Simulation summary

vdW-DF3-opt2 gives InSb2Se4Br in #12 a lattice constant a of 20.828 Å, a lattice constant b of 4.033 Å, a lattice constant c of 11.928 Å and a cell angle β of 118.60 degrees. Experiment gives it a = 20.772, b = 4.002, c = 11.939 Å (293 K, X-ray diffraction, on the paper's own axes).
r²SCAN gives SnPb4Se5 in #166 (under uniaxial strain of -2.4% in the [1-100] direction) a lattice constant a of 4.276 Å, a lattice constant c of 53.75 Å, a density of 7.744 g/cm³, a mean distance to the nearest neighbour of 3.046 Å, a shortest distance from Sn to its first shell of neighbours of 3.003 Å and a longest distance from Sn to its first shell of neighbours of 3.024 Å.